1. AgAlSeS (Cc), (110) surface, ending in Se over Al, from the bulk band edges: r²SCAN VBM depth below vacuum 6.20 eV
2. Cd4BeS5 (I-4), (100) surface, ending in Cd over S, from the bulk band edges: HSE VBM depth below vacuum 6.70 eV
3. Ag2ZrF6 (P42/mnm), (001) surface, ending in Ag over 2 F, from the bulk band edges: HSE VBM depth below vacuum 6.85 eV
4. MgZnS2 (Pnma), (001) surface, 6.9 Å film: r²SCAN VBM depth below vacuum 6.46 eV
5. MgAg2SiTe4 (I-42m), (100) surface, 6.3 Å film: GGA-PBEsol (remark: doubtful: the cells may differ in a second way, such as a distortion that only some of them made, so their differences needn't come from the stated change) VBM depth below vacuum 5.38 eV
6. Ag$_{2}$InAlTe$_{4}$ (I$\bar{4}$), (101) surface, top layer Te, then In, from the bulk band edges: HSE VBM depth below vacuum 5.59 eV
7. Al5C3N (P63/mmc), (0001) surface, ending in Al over C, from the bulk band edges: r²SCAN VBM depth below vacuum 4.30 eV
8. ZnO, (10$\bar{1}$0) surface, top layer ZnO, then ZnO, from the bulk band edges: r²SCAN VBM depth below vacuum 6.17 eV; vs experiment: surface ionisation energy = 7.82 eV ((10-10) face)